- Ba<sub>2</sub>La<sub>2</sub>NiW<sub>2</sub>O<sub>12</sub> in R-3m: r²SCAN+U J<sub>s</sub> 0.092 T; vs experiment: Ba2La2NiW2O12 (R-3): saturation moment per atom = 0.09842 μB (powder, 2 K, SQUID saturation magnetization)
- PtCoO<sub>2</sub>(0001) [R-3m] on CuAl<sub>2</sub>(211) [I4/mcm], fit 3: r²SCAN+rVV10 work of separation (WoS) 5.91 J m-2, minimum distance across the interface d<sub>min</sub> 2.37 Å, Φ(PtCoO<sub>2</sub>) − Φ(CuAl<sub>2</sub>) 1.15 eV
- Ba2MgPd in R3m: r²SCAN+rVV10 shear elastic modulus 4.5 GPa, modulus of elasticity 12.4 GPa, Poisson ratio 0.37, crystallographic density D<sub>x</sub> 4.19 g/cm³, K 15.5 GPa, universal anisotropic index 2.3
- CsNaPbF<sub>6</sub> in P312: HSE06 calculated min. direct gap 5.80 eV, calculated band gap with SOC 5.74 eV, calculated minimum direct band gap with spin-orbit coupling 5.77 eV
- NiZrF<sub>6</sub> in Fm-3m, (001) biaxial strain, ε<sub>∥</sub> = +1.5%, ε<sub>⊥</sub> = 0: PBEsol max. atomic spin moment m<sub>s</sub> 1.716 Bohr magnetons, strain energy per atom 5.161 meV/atom, direction-averaged in-plane stress σ<sub>ip</sub> (positive for tension) 3.314 GPa
- Sr<sub>2</sub>Mg<sub>4</sub>InSn<sub>3</sub> in P-4m2: r2SCAN ε′(633 nm) 11, imaginary permittivity ε″ at 633 nm 15
- Re<sub>3</sub>Fe<sub>2</sub> in P4<sub>1</sub>32: r2SCAN elastic stiffness C11 375 GPa, elastic stiffness C12 245 GPa, elastic stiffness C44 69.1 GPa
- Cu-Si-P glass (28 at.% Si and 14 at.% P, balance Cu): r2SCAN (remark: a learned potential made the glass) vibrational specific heat (harmonic, T = 100 K) 0.285 J g⁻¹ K⁻¹, vibrational specific heat (harmonic, T = 150 K) 0.370 J g⁻¹ K⁻¹, vibrational specific heat (harmonic, T = 200 K) 0.418 J g⁻¹ K⁻¹, vibrational specific heat (harmonic, T = 250 K) 0.446 J g⁻¹ K⁻¹, vibrational specific heat (harmonic, T = 300 K) 0.463 J g⁻¹ K⁻¹, vibrational specific heat (harmonic, T = 400 K) 0.482 J g⁻¹ K⁻¹
- Ba<sub>2</sub>Ir<sub>2</sub>As<sub>2</sub>N in P-1: r2SCAN elastic stiffness C45 1.5 GPa, elastic stiffness C46 5.7 GPa, elastic stiffness C56 -5.2 GPa
- Ba<sub>2</sub>Sr<sub>4</sub>As<sub>3</sub>O<sub>2</sub> in I4/mmm: r²SCAN+rVV10 reflectivity (450 nm) 25 %, reflectivity (550 nm) 17 %, reflectivity (633 nm) 16 %, reflectivity (650 nm) 15 %
- WMo<sub>2</sub>Se<sub>2</sub>Te<sub>4</sub> in P-6m2: PBEsol+DMFT long-time d-shell moment in the paramagnet (maximum over sites) 0.050 Bohr magnetons, highest instantaneous on-site magnetic moment of the d electrons 1.774 Bohr magnetons
- Pm-3m PrB6(111) on P63/mmc MoSe2(0001): r²SCAN+rVV10 minimum distance across the interface d<sub>min</sub> 2.97 Å, dipole-induced potential shift at the interface -0.10 eV